Table 5. First ionisation energy of some elements
Element	IE (kJ/mol)
Ir	865
Pt	864
Au	890
Hg	1007